First-principles data

Compound & Space group & System & Functional & Remark & Result & measured \\
\hline
itsiite (Ba$_2$CaSi$_4$B$_2$O$_{14}$) & - & - & DFT (r2SCAN) & - & band gap E$_g$ neglecting spin-orbit coupling (r2SCAN) 5.53 eV & - \\
SiP & R$\bar{3}$m, rhombohedral & at 3 GPa & r2SCAN+D3(BJ) & - & volume 19 Å^3/atom & SiP (Cmc21) at ambient pressure: volume = 20.64 Å³/atom (293 K, diffraction) \\
Ba$_2$S$_3$ & I4$_1$md, tetragonal & - & r2SCAN+rVV10 & - & energy difference ΔE (non-polar reference minus polar structure) 192 meV per atom & - \\
SrEu(CN$_2$)Br$_2$ & Cm, monoclinic & - & DFT (r2SCAN) & - & mean Bader basin volume V$_{Bader}$ of Sr 18.8 Å3; mean Bader basin volume V$_{Bader}$ of Eu 20.6 Å3; mean Bader basin volume V$_{Bader}$ of C 6.6 Å3; mean Bader basin volume V$_{Bader}$ of N 18.3 Å3; mean Bader basin volume V$_{Bader}$ of Br 37.7 Å3 & - \\
Ba$_4$Mo$_3$O$_{10}$ & I4/mmm, tetragonal & (103) face, top layer O, then O, MoO and Ba & DFT (r2SCAN) & - & work function Φ 2.8 eV & - \\
Ru$_2$AgZn$_9$ & P4/mmm, tetragonal & - & DFT (r2SCAN) & - & plasma frequency ω$_p$ 4.16 eV; Fermi velocity v$_F$ (rms) 5.32 ×10⁵ m/s; resistivity–mean free path product (ρλ) 16.3 ×10⁻¹⁶ Ω m²; smallest intraband plasma frequency 3.32 eV; maximum plasma energy ħω_p 4.52 eV; ρ$_{0λ}$ along the best axis 13.9 ×10⁻¹⁶ Ω m² & - \\
Ni2P2Se3S3 & P1 & - & r2SCAN+rVV10 & - & single-layer strain on separation from the parent crystal 0.0 %; interlayer spacing in the crystal 6.49 angstrom; shortest interlayer contact distance d$_{min}$ 3.78 angstrom & - \\
Sr2GaRuO6 & Fm-3m & - & DFT (r2SCAN) & - & mean Bader charge on strontium atoms 1.64 e; mean Bader charge on gallium atoms 2.06 e; mean Bader charge on ruthenium atoms 2.12 e; mean Bader charge on oxygen atoms -1.24 e & - \\
Ir2NbGa & I4/mmm & - & DFT (r2SCAN) & - & bulk modulus B 266 GPa & - \\
RhCo$_2$Ir$_2$Al$_5$ & P4/mmm, tetragonal & - & TM & - & E$_f$ -0.8 eV/atom & - \\
K & Fm-3m & - & DFT (r2SCAN) & - & potassium 3p occupation number per atom 6.0; mean energy of the filled potassium 3p states measured from the Fermi level -16.33 eV & - \\
AuCu3-type YIn3 & Pm-3m & - & DFT (LDA) & - & average energy of a set of vacancies 0.83 eV & - \\
HgZn$_2$SeTe$_2$ & C222, orthorhombic & - & vdW-DF3-opt1 & - & density of electronic states g(E) within roughly 0.4 eV on either side of the Fermi level 0.057 states/eV per atom & - \\
ScMg$_4$Pd$_5$ & P4/mmm, tetragonal & - & DFT (r2SCAN) & - & imaginary dielectric function ε$_2$ (interband only) at 0.5 eV 63; imaginary dielectric function ε$_2$ (interband only) at 0.75 eV 28; imaginary dielectric function ε$_2$ (interband only) at 1 eV 17; imaginary dielectric function ε$_2$ (interband only) at 1.25 eV 13; imaginary dielectric function ε$_2$ (interband only) at 1.5 eV 11; imaginary dielectric function ε$_2$ (interband only) at 2 eV 10 & - \\
CaMnInCl5 & C2/c & - & r2SCAN+SOC & - & magnetocrystalline anisotropy constant 0.012 MJ/m³; magnetocrystalline energy 0.017 meV per magnetic atom & - \\
B8 MgTe & - & positive charge carriers (holes) & HSE06+SOC & - & thermoelectric power at 600 K and a carrier density of 1e+18 cm⁻³ 578 uV/K; thermoelectric power at 600 K and a carrier density of 1e+19 cm⁻³ 382 uV/K; thermoelectric power at 600 K and a carrier density of 1e+20 cm⁻³ 201 uV/K; thermoelectric power at 600 K and a carrier density of 1e+21 cm⁻³ 75 uV/K & - \\
IrPdSb$_4$ & P2$_1$/c, monoclinic & - & DFT (r2SCAN) & - & Ir 5d partial density of states at the Fermi level per eV per Ir atom 0.35; Pd 4d partial density of states at the Fermi level per eV per Pd atom 0.068; Sb 5s partial density of states at the Fermi level per eV per Sb atom 0.028; Sb 5p partial density of states at the Fermi level per eV per Sb atom 0.55 & - \\
AcScO$_3$ & Imma, orthorhombic & - & DFT (r2SCAN) & - & energy above the convex hull 0.0 meV per atom; cohesive energy (E$_{coh}$) 7.03 eV/atom; crystallographic density D$_x$ 7.66 g cm⁻³; formation energy per atom including spin-orbit coupling -3.815 eV/atom & - \\
bismuth oxyfluoride (001) on top of AlInAs$_2$(001) [zincblende (100)] & - & - & r2SCAN+rVV10 with HSE06 band edges & - & valence band offset (BiOF relative to AlInAs$_2$) -3.24 eV & - \\
LaFe$_2$Al$_8$ & Pbam, orthorhombic & - & DFT (r2SCAN) & - & aluminum 3p occupation number per atom 2.1; mean energy of the filled aluminum 3p states measured from the Fermi level -3.63 eV & - \\
ordered Mg$_{0.25}$Zn$_{0.75}$S$_{0.75}$Se$_{0.25}$ & R3m, rhombohedral & using the CdZn$_3$S$_3$Se cell parameters & DD-RSH-CAM & - & computed E$_{gap}$ 3.7 eV & - \\
CaZr2TeO8 & Cmmm & Zr on Te's site & r2SCAN with HSE06 band edges & further charges may be stable & trap level E$_t$ − E$_v$ (-2/-1) 1.12 eV; trap depth E$_c$ − E$_t$ (-2/-1) 2.82 eV & - \\
YCuSe2 & C2/m & Mg on Y's site & r2SCAN with HSE06 band edges & - & acceptor ionization energy (-1/0) 0.04 eV; trap depth E$_c$ − E$_t$ (-1/0) 1.93 eV & - \\
SnO$_2$–ZnO–In$_2$O$_3$ glass (43.7 mol% SnO$_2$, 41.4 mol% ZnO, 14.9 mol% In$_2$O$_3$) & - & - & r2SCAN+rVV10 & a learned potential made the glass; this method failed its lab check; its conductivities tend to be low & Allen-Feldman thermal conductivity at 600 K 0.918 W/m·K & - \\